Zr2VAlN (space group P4/mmm)
functional: r²SCAN
NN V–N separation: 1.91 Å
NN Zr–N separation: 2.28 Å
NN Zr–Al separation: 2.97 Å

Ge2H6O2S (space group Cmcm)
functional: rVV10
remark: doubtful
hole effective mass (harmonic mean over directions): 1.184 m0

BaAu2 (space group P6/mmm)
functional: r²SCAN
shear modulus of elasticity: 18.2 GPa
tensile modulus: 48.9 GPa
lateral contraction ratio ν: 0.34
calculated density: 10.4 g/cm^3
bulk modulus (K): 46.6 GPa
universal anisotropy: 0.55

Ta2CTe2 (space group P-3m1)
functional: rev-vdW-DF2
average volume per atom: 19.6 A^3/atom

zinc-blende CdTe, under uniaxial strain of +0.5% in the [111] direction
functional: PET-MAD-S 1.6 (machine-learned potential)
elastic strain energy: 0.019 meV/atom
uniaxial normal stress (compression negative): 0.129 GPa

C10H18O4Pb (space group P-1)
functional: r2SCAN with spin–orbit coupling
spin-orbit-induced spin splitting in the valence band: 0.00 meV
α (VB spin splitting): 0.00 eV Å
SOC-induced conduction-band spin splitting: 0.00 meV
conduction band spin splitting parameter α_c: 0.00 eV Å

Nb6WIr (space group Amm2), neutral missing Nb atom (v_Nb) (site 2 of 4), relative to the pure elements, supercell of 32 atoms
functional: HSE
remark: doubtful: it includes the strain energy of another functional's geometry
E_f: 2.68 eV

Rb2CuAs (space group Cmcm)
functional: r2SCAN with spin–orbit coupling
spin-orbit-induced spin splitting in the valence band: 0.00 meV
α (VB spin splitting): 0.00 eV Å
SOC-induced conduction-band spin splitting: 0.00 meV
conduction band spin splitting parameter α_c: 0.00 eV Å

cubic MgTe2(100)/cubic GaN(100) heterointerface
functional: r2SCAN+rVV10 with HSE06 band edges
hole barrier from MgTe2 into GaN: 1.93 eV
electron barrier from GaN into MgTe2: 0.669 eV

HfPtAl (space group P-62c)
functional: r²SCAN
remark: metallic, and in good metals electrons carry most of the heat
K/G: 2.75
longitudinal sound velocity v_L: 4.52 km/s
transverse elastic wave velocity v_t: 2.24 km/s
Debye sound velocity v_D: 2.51 km/s
T_Debye: 288 K
lower limit of lattice thermal conductivity: 0.75 W/m·K

Fe3Al2N3 (space group P-3m1)
functional: r²SCAN
average volume per atom: 10.6 A^3/atom

C20H16N2O2 (space group P-1)
functional: r2SCAN+rVV10
bulk modulus: 16 GPa

V(110)/SrO(110) interface
functional: r2SCAN+rVV10
remark: this method failed a lab check: a work of adhesion's change between two substrates
work of separation: 1.96 J/m2
adhesion energy W_ad (capped at twice the metal's surface energy): 1.96 J/m2
equilibrium contact angle: 109 deg

TaAl2 (space group P4/mmm)
functional: sX-LDA
calculated bandgap: 0.00 eV

BaCN2 (space group R-3c), holes
functional: HSE06 with spin–orbit coupling
Seebeck coefficient (1e+18 cm⁻³ doping, 300 K): 694 μV K⁻¹
Seebeck coefficient (1e+19 cm⁻³ doping, 300 K): 497 μV K⁻¹
Seebeck coefficient (1e+20 cm⁻³ doping, 300 K): 305 μV K⁻¹
Seebeck coefficient (1e+21 cm⁻³ doping, 300 K): 129 μV K⁻¹

PdCuIn4 (space group I422)
functional: GGA-PBEsol
minimum optical phonon frequency ω_min at the Γ point (imaginary modes negative): 75.59 cm^-1
basal-plane resistivity due to electron-phonon scattering at 300 K: 9.593 μΩ cm
300 K lattice-scattering resistivity along c: 11.28 μΩ cm
electron-phonon coupling constant λ: 0.503
300 K electron mean free path: 10.35 nm

PaVO5 (010) surface (space group P2_1/c)
functional: r²SCAN
γ_surf: 0.74 J/m2

HfCoGa2 (space group Cmcm)
functional: vdW-DF2
average volume per atom: 16.3 A^3/atom
lab value: HfCoGa2 (I4mm): volume = 15.17 Å³/atom (diffraction)

Sr2NiZn2P3 (space group P6_3/mmc), Zr replacing Sr (Zr_Sr), 1 in every 12 substituted
functional: r2SCAN+rVV10
substitution energy E_sub: 0.34 eV

In7GaP8 (space group F-43m), P interstitial (P_i)
functional: r2SCAN+rVV10 with HSE06 band edges
number of unpaired electrons in the +1 charge state: 0.00
number of unpaired electrons in the 0 charge state: 1
number of unpaired electrons in the -1 charge state: 0.00

Bi2Te3O10 (space group C2/c), (001) plane strained biaxially by -2.25%
functional: GGA-PBEsol
calculated lowest direct bandgap: 2.282 eV

ZrTi3In2N2 (space group P3m1), temperature: 300, mass of: Zr, mass: 47.9
functional: Boltzmann equation in r2SCAN, with Zr's mass set to 47.9
remark: without scattering by electrons; metallic, and in good metals electrons carry most of the heat; the lattice part leaves out scattering by electrons, so may be too high
r2SCAN Boltzmann-transport lattice thermal conductivity κ_lat at 300 K, averaged over x, y and z, with the mass of one element artificially changed: 15.91 W/m·K
largest eigenvalue of κ_lat (r2SCAN, phonon BTE, T = 300 K, one element's mass altered): 19.95 W/m·K
r2SCAN BTE phonon thermal conductivity κ_ph in the direction of poorest heat conduction at 300 K, with one element assigned a different mass: 7.82 W/m·K
ratio of maximum to minimum directional lattice thermal conductivity at 300 K from the Boltzmann transport equation with r2SCAN and an altered atomic mass for one element: 2.55
mean phonon thermal conductivity of the isotopically pure crystal at 300 K from the Boltzmann transport equation in r2SCAN, with the mass of one element altered: 16.30 W/m·K
BTE-calculated LTC along the a axis at 300 K using r2SCAN with one element assigned a different mass: 19.95 W/m·K

BeZn5S6 (space group P3m1)
functional: PET-MAD-S 1.6 (machine-learned potential)
minimum optical phonon frequency ω_min at the Γ point (imaginary modes negative): 44.75 cm^-1
isotropic average of the lattice thermal conductivity tensor at 300 K: 19.33 W/m·K
κ_L perpendicular to c at 300 K: 21.27 W/m·K
c-axis phonon thermal conductivity κ_ph at T = 300 K: 15.45 W/m·K
κ_l,avg (300 K, no isotope scattering): 20.94 W/m·K

Ti15PtC10 (space group R3m)
functional: r²SCAN
unit-cell edge length a: 6.103 Å
cell parameter along the c axis: 29.53 Å

Ti2CrFeIr2Al2 (space group P-4m2)
functional: r²SCAN
logarithmic derivative of the magnetic moment with respect to volume: 1.91
bulk modulus (K): 184 GPa

ZnInGaO4 (space group R3m), Bi replacing Ga (Bi_Ga)
functional: HSE
remark: further charges may be stable
full width at half maximum of the emission band at 300 K for electron capture at charge +1: 0.60 eV

Cu2GaSeS2 (space group Cc)
functional: r²SCAN
free-carrier plasma frequency: 2.72 eV
RMS Fermi velocity: 3.37 ×10⁵ m/s
interconnect figure of merit ρλ: 24.1 ×10⁻¹⁶ Ω m²
ω_p,min: 2.39 eV
maximum Drude plasma frequency: 3.13 eV
ρλ product along the best axis: 18.3 ×10⁻¹⁶ Ω m²

Ni2CoCuSn4 (space group P-3m1), on the lattice of Ni2AuCuSn4
functional: DFT-LDA
DOS within ~0.2 eV of E_F: 0.694 states/eV per atom

Zr3RhPt2Zn2Al (space group Amm2)
functional: r²SCAN
absorption cross section per unit volume of a small sphere in water from 400 to 700 nm: 13 μm²/μm³
absorption cross section per unit volume of a small sphere in water from 700 to 1350 nm: 6.3 μm²/μm³

Heusler Ru2VGa, holes
functional: HSE06 with spin–orbit coupling
maximum power factor per unit relaxation time (PF/τ) at 300 K: 5.8 ×10¹⁰ W/(m K² s)
maximum power factor per unit relaxation time (PF/τ) at 600 K: 19 ×10¹⁰ W/(m K² s)
maximum power factor per unit relaxation time (PF/τ) at 900 K: 33 ×10¹⁰ W/(m K² s)

TiSi2(010) [Cmcm]/hexagonal Zr5Si3(10-10)
functional: r2SCAN+rVV10
work of separation: 4.13 J/m2
shortest nearest-neighbour distance across the interface: 2.61 Å
ΔΦ (TiSi2 relative to Zr5Si3): 1.59 eV

Pb2CeS4 (space group Pbam)
functional: r2SCAN+rVV10
EFG V_zz (Pb): 9.25 ×10²¹ V/m²
EFG asymmetry parameter η at the Pb site: 0.65